Q: What does DFT (PBEsol) give for ordered PbS0.25Se0.75 (space group No. 123) (remark: without LO-TO splitting)?
A: The ω_max(Γ) is 173 1/cm.

Task: estimate the r²SCAN+rVV10 result for Ba2MgSe3 (space group Pnma) (at 600 K).
Answer: third-order force as a percentage of the second-order force for classical thermal displacements 28, % of heat-carrying phonon scattering from 4ph processes 13 and percentage contribution of tunneling to thermal conductivity 18

Q: What does r²SCAN+rVV10 give for Sr6P3O (space group No. 36)?
A: The intraband plasma frequency is 1.41 eV, the rms Fermi velocity ⟨v_F²⟩^(1/2) is 3.16 ×10⁵ m/s, the resistivity–mean free path product (ρλ) is 82.6 ×10⁻¹⁶ Ω m², the plasma frequency along the direction where it is lowest is 1.10 eV, the largest principal plasma frequency is 1.75 eV and the ρλ along the most favorable axis is 54.0 ×10⁻¹⁶ Ω m².

Task: estimate the r2SCAN meta-GGA result for B2 IrY.
Answer: calculated Eg (with SOC) 0.00 eV

Q: What does SevenNet-0 (machine-learned potential) give for Mn5MgTe6 (space group No. 156)?
A: The Voigt–Reuss–Hill shear modulus is 5.16 GPa, the Young's modulus (Voigt–Reuss–Hill average) is 14.73 GPa, the elastic modulus C11 is 41.29 GPa, the elastic modulus C12 is 31.21 GPa, the elastic modulus C13 is 27.12 GPa and the elastic modulus C33 is 51.24 GPa.

Task: estimate the GW (G0W0 from r²SCAN) result for BaCaGe (space group Pnma).
Answer: calculated Eg 0.76 eV

Q: What does HSE12s give for Ru4LaCaP4 (space group No. 65)?
A: The calculated Eg is 0.00 eV.

Task: estimate the r2SCAN meta-GGA result for ZnVLa2N (space group No. 123).
Answer: interband part of Im ε(ω) at a photon energy of 3 eV 8.5 and interband part of Im ε(ω) at a photon energy of 5 eV 7.1

Task: estimate the r2SCAN meta-GGA result for Ru6Nb2B (space group No. 225).
Answer: elastic constant C11 435 GPa, elastic constant C12 217 GPa and elastic constant C44 170 GPa

Q: What does BLYP give for FeAl (space group Pm-3m)?
A: The spin moment of iron is 0.69 μB.
As measured, it has an ordered moment of 0 μB (for Fe).

Task: estimate the r²SCAN+U shifted to the HSE06 gap result for CrTl2KF6 (space group No. 225).
Answer: direct absorption edge (α = 10 μm⁻¹) 6.49 eV, α_dir(589 nm) 0.00 per μm and η_max of an ideal 0.5 μm thick solar cell (direct transitions only) 0.0 %

Task: estimate the r²SCAN+U result for CoCa4O6 (space group No. 167).
Answer: Ca c-axis RMS displacement at 298 K 0.074 Å, rms vibrational amplitude of calcium in a direction perpendicular to c at 298 K 0.077 Å, Co c-axis RMS displacement at 298 K 0.053 Å, rms vibrational amplitude of cobalt in a direction perpendicular to c at 298 K 0.057 Å, O c-axis RMS displacement at 298 K 0.075 Å and rms vibrational amplitude of oxygen in a direction perpendicular to c at 298 K 0.081 Å

Q: What does r2SCAN meta-GGA give for the neutral point defect V_Ga in GaInZnO4 (space group No. 63) (Ga-rich)?
A: The unrelaxed defect formation energy is 9.77 eV and the ΔM_tot is 3 μB.

Q: What does r2SCAN meta-GGA give for a (1 1 2)-oriented surface of ZnNi2Fe (space group No. 139)?
A: The surface energy is 1.94 J m⁻².

Task: estimate the HSE06 hybrid DFT result for BiAlZnTe (space group No. 160).
Answer: calculated Eg 1.03 eV

Q: What does r2SCAN meta-GGA give for Pd9Ta2Mg (space group No. 139)?
A: The ΔEf is -0.48 eV atom⁻¹.

Task: estimate the r2SCAN meta-GGA result for W2UK2O10 (space group No. 62).
Answer: ⟨V_Bader⟩(K) 20.0 Å^3, ⟨V_Bader⟩(U) 14.3 Å^3, ⟨V_Bader⟩(W) 9.0 Å^3 and ⟨V_Bader⟩(O) 15.6 Å^3

Task: estimate the r2SCAN meta-GGA result for chalcopyrite GaCuTe2 (+3% uniaxial strain along [110]).
Answer: lowest zone-centre optic mode frequency (negative when imaginary) 59.67 1/cm

Task: estimate the r2SCAN meta-GGA result for Th2OsPt3Si4 (space group P-4m2).
Answer: calculated Eg 0.00 eV

Task: estimate the HSE06 hybrid DFT result for GaInCu2Te2Se2 (space group No. 5).
Answer: calculated direct band gap 0.98 eV

Task: estimate the r2SCAN meta-GGA result for Hf3CoCu2Al3 (space group P-62m).
Answer: interband part of Im ε(ω) at a photon energy of 0.5 eV 59, interband part of Im ε(ω) at a photon energy of 0.75 eV 38, interband part of Im ε(ω) at a photon energy of 1 eV 35, interband part of Im ε(ω) at a photon energy of 1.25 eV 25, interband part of Im ε(ω) at a photon energy of 1.5 eV 22 and interband part of Im ε(ω) at a photon energy of 2 eV 21

Task: estimate the r2SCAN meta-GGA result for alpha-CaZn2P2O8.
Answer: Frohlich constant for electrons 2.67, e⁻ polaron binding energy 161 meV, conduction-band polaron mass 0.90 m0, hole Fröhlich parameter αh 8.68 and average ħω_LO 58 meV

Task: estimate the r2SCAN meta-GGA result for Na4SeO5 (space group No. 2).
Answer: Se 4p PDOS per atom integrated over occupied states 1.5, occupied Se 4p band center relative to the valence band maximum -5.91 eV, O 2p PDOS per atom integrated over occupied states 5.1 and occupied O 2p band center relative to the valence band maximum -2.35 eV

Q: What does r²SCAN+rVV10 give for a (1 0 -1)-oriented surface of HgAg2Se2 (space group No. 14)?
A: The surface energy is 0.52 J m⁻².

Task: estimate the DFT (PBEsol) result for Mo3NbHf2 (space group No. 166).
Answer: cell volume per atom 17.9 A^3/atom

Task: estimate the r2SCAN meta-GGA result for Zr3Ni2Si3 (space group Pnma).
Answer: calculated Eg 0.00 eV

Q: What does r²SCAN+rVV10 give for I41md NbAs(001) on Pca21 CoAsS(010)?
A: The shortest film–substrate distance is 2.42 Å.

Q: What does r2SCAN meta-GGA give for Ga20Mo4Te (space group No. 87)?
A: The product of resistivity and electron mean free path along the least favourable axis is 41.6 ×10⁻¹⁶ Ω m².

Task: estimate the vdW-DF result for GaCu2AuLu4 (space group No. 166) (remark: doubtful: it includes the strain energy of another functional's geometry).
Answer: ΔEf -0.48 eV atom⁻¹

Q: What does HSE06 hybrid DFT give for the (001) surface of MgAlCrO4 (space group Imma) (ending in half a plane of Al2O4 over Mg, from the bulk band edges)?
A: The surface ionization potential is 8.38 eV.

Q: What does r2SCAN meta-GGA give for SnZr3N (space group No. 63)?
A: The unscreened free-electron (Drude) plasma energy is 3.42 eV, the lowest principal unscreened plasma frequency is 2.28 eV, the lowest-energy plasmon is 16.50 eV, the αs (opaque sample) is 47 %, the luminous transmittance of a 10 nm thick film is 30 % and the hyperbolic bandwidth is 0.00 eV.

Q: What does SevenNet-l3i5 (machine-learned potential) give for Mo2Ti5 (space group No. 139) (remark: doubtful: it relaxed to a cell whose proportions differ from the given one's by over 8%)?
A: The elastic modulus C44 is 13.74 GPa, the ν (Hill average) is 0.435, the isotropic aggregate VP is 5.097 km s⁻¹, the aggregate shear-wave velocity VS is 1.728 km s⁻¹ and the Debye temperature (elastic) is 228.6 K.